First-principles data

[WC] Nb2AlN in P63/mmc, hexagonal: DOS within ~0.2 eV of E_F = 0.278 states/eV per atom
[r2SCAN+rVV10] gallium(II) sulfide in R3m, rhombohedral: V/N = 21.5 Å3/atom [measured: GaS (P63/mmc): volume 21.57 Å³/atom (diffraction)]
[HSE06+D3(BJ)] silicon disulfide in P21/c, monoclinic: V/N = 21.8 Å3/atom [measured: SiS2 (I-42d): volume 21.34 Å³/atom (diffraction)]
[r²SCAN] Y2TiN3 in Immm: V/N = 12.8 Å3/atom
[GGA-PBEsol] UHg2 in P6/mmm, hexagonal, +3.6% biaxial strain in the (0001) plane (remark: without LO-TO splitting): top zone-centre optical mode = 98 cm^-1
[r2SCAN+rVV10] Ba3TeSe2 in P-3m1, trigonal: energy above the ground-state hull = 11 meV/atom, E_coh per atom = 4.72 eV per atom, D_calc = 5.04 g/cm3, SOC-corrected formation energy = -2.288 eV per atom
[GGA-PBEsol] GeSi11 in P-4m2, tetragonal (remark: doubtful): conduction-band effective mass = 0.26 m_e
[PET-OMAD-S (machine-learned potential)] Cd2MgSeTe2 in Imm2, orthorhombic: V/N = 31.6 Å3/atom
[Boltzmann equation in the hybrid HSE06] Cu2ZnSiTe2S2 in Fmm2, temperature: 300: orientationally averaged κ_ph at T = 300 K from the BTE with HSE06 force constants = 4.21 W/m-K, lattice contribution to the thermal conductivity at 300 K, minimized over direction (Boltzmann equation, HSE06 hybrid functional) = 3.67 W/m-K, lattice thermal conductivity anisotropy ratio κ_max/κ_min at 300 K (BTE, HSE06) = 1.32, phonon ⟨Γ/ω⟩ at 300 K (HSE06, BTE) = 3.08 %, relative coherence contribution to the lattice thermal conductivity at 300 K (BTE, HSE06) = 2.43 %
[HSE06 + spin-orbit coupling] arsenopyrite-type RuSbTe in P21/c: relaxation-time-normalized electrical conductivity of the undoped crystal at 600 K = 0.00037 ×10¹⁸ per Ω m s, relaxation-time-normalized electrical conductivity of the undoped crystal at 900 K = 0.021 ×10¹⁸ per Ω m s
[r²SCAN] RhPt2Al2 in C2/m, monoclinic: a-axis lattice constant = 7.114 Å, lattice parameter b = 4.105 Å, cell parameter along the c axis = 5.148 Å, D_calc = 12.09 g/cm3, average nearest-neighbor distance = 2.513 Å, avg. distance from Rh to its 6 NNs = 2.539 Å
[r2SCAN+rVV10] AgP2Se6 in C2/c: Ag 4d orbital occupancy per atom = 9.8, E_F-referenced center of mass of the occupied Ag 4d partial DOS = -3.56 eV, P 3p orbital occupancy per atom = 3.0, Se 4p orbital occupancy per atom = 4.3, E_F-referenced center of mass of the occupied Se 4p partial DOS = -2.71 eV
[r2SCAN+rVV10] tetragonal CdSnP2 (110)/mullite-type Bi2Al4O9 (100) junction: interface separation energy = 0.757 J/m^2, shortest distance across the interface = 1.62 Å, potential step due to the interface dipole = 1.42 eV
[r²SCAN] YTi2Si2 in I4/mmm, tetragonal: Bader partial charge averaged over Y sites = 1.67 e, Bader partial charge averaged over Ti sites = 0.96 e, Bader partial charge averaged over Si sites = -1.80 e
[r2SCAN+U] Fe2Mo2O7(SeO3)2·H2O in C2/c, monoclinic: band-gap shift per unit pressure = 9.3 meV/GPa, calculated band-gap deformation potential dE_g/d ln V = -0.41 eV, calculated a_V (lowest direct gap) = -0.82 eV, volume dependence of the magnetic moment, ∂ln m/∂ln V = 0.01, bulk modulus = 44.4 GPa
[r²SCAN] ScNi4B in P6/mmm, hexagonal: zz component of the B electric-field-gradient tensor in its principal axis system = -0.73 ×10²¹ V/m², asymmetry parameter of the electric field gradient at B = 0.00, absolute value of the nuclear quadrupole coupling constant of boron = 0.713 MHz, highest-frequency B NQR line = 0.357 MHz
[r2SCAN+rVV10] Sr6AsS4 in Cmcm, orthorhombic: spontaneous magnetization = 0.036 T, P(E_F) = 21 %
[PET-OMat-S (machine-learned potential)] Ba2HfGeO6 in P4/mmm, tetragonal: V/N = 13.7 Å3/atom
[r²SCAN] V8MoTc2 in C2/m, monoclinic, (51-1) surface: specific surface energy = 2.93 J/m^2
[r²SCAN] Gd3YAl4O12 in Pm: spontaneous magnetization = 0.40 T
[r2SCAN+DMFT at 600 K with a fixed double counting] Fe3Sn7 in Im-3m, cubic: smaller of the magnetic-ion shares of the valence and conduction band edge states in DMFT, taken as 0 when no gap exists or a wide band sets it = 0.00 %
[r2SCAN+rVV10] orthorhombic CsO (010)/rhombohedral Sb2Te3 (0001) junction: interface separation energy = 0.39 J/m^2, shortest distance across the interface = 3.53 Å, potential step due to the interface dipole = -1.71 eV
[r2SCAN+U shifted to the HSE06 gap] SrFeNpO5 in C2/c, monoclinic: calculated blueshift of the absorption onset from the bandgap = 0.67 eV, E_onset (direct absorption, α = 10/μm) = 3.38 eV, linear absorption coefficient (direct transitions, 589 nm) = 6.5 per μm, theoretical maximum power conversion efficiency of a 0.5 μm thick solar cell from direct absorption = 12.5 %
[r2SCAN+rVV10 with HSE06 band edges] cadmium telluride, V_Cd: number of unpaired electrons in the -1 charge state = 1, number of unpaired electrons in the -2 charge state = 0.00